monoclinic RbGeCl3 (space group P2_1/m) by r2SCAN+rVV10 -> V/N 29.6 Å^3/atom [experimental value: volume = 30.86 Å³/atom (diffraction)]
trigonal Pd6Au2B (space group P-3m1) by r²SCAN -> V/N 14.8 Å^3/atom
Ge2Si (space group I41/amd), +3% biaxial strain in the (001) plane by GFN1-xTB (tight binding) -> V/N 24.2 Å^3/atom
hexagonal LiTaN2 (space group P6_3/mmc), no spin by r²SCAN -> V/N 10.3 Å^3/atom